Compound; Space group; Case; lab value; Method; Remark; Magnetic moment [μ_B/atom]
Mn3IrRhSe8; #8; pressurized to 4 GPa; -; DFT (PBEsol); not the ground state; 0.60
TiTa3Nb6; #11; -; -; r2SCAN meta-GGA; -; 0.00
CuPt3O6; #65; -; -; r2SCAN meta-GGA; -; 0.09
Fe6Si; #166; -; -; r2SCAN meta-GGA; -; 2.12
BaCu2V2O8; #122; -; -; r2SCAN meta-GGA; -; 0.00
L12 FePd3; -; pressurized to 7.5 GPa; FePd3 (Pm-3m) at ambient pressure: saturation moment per atom 1.09 μB (experimental moment per formula unit); WC; -; 1.06
Sc2FePd; #123; -; -; r2SCAN meta-GGA; -; 0.29
Cs2AgMoCl6; #166; -; -; r2SCAN+U+rVV10; -; 0.00
Sr3AlP3; #64; -; -; r2SCAN+rVV10; -; 0.00
V3CrIn2C2; #156; -; -; r2SCAN meta-GGA; -; 0.00
Cu2ZnI4; #63; -; -; r2SCAN+rVV10; -; 0.00
U2Co2Au5Ge4; #139; -; -; r2SCAN meta-GGA; -; 0.00
CsVSSe2; #2; (100) slab, thickness t = 10.9 Å; -; SOGGA; -; 0.11
kravtsovite (PdAg2S); -; -; -; r2SCAN+rVV10; -; 0.00
caesium manganese bromide; #194; -; -; r2SCAN+U+rVV10; -; 0.00
Nb3Se2; #139; -; -; r2SCAN+D4; -; 0.00
La2Co4Sb3As; Amm2; -; -; DFT (PBEsol); -; 0.33
Hf2CuSi4; Cmcm; -; -; r2SCAN meta-GGA; -; 0.00
Cu3V(PO4)4; #6; -; -; r2SCAN meta-GGA; -; 0.08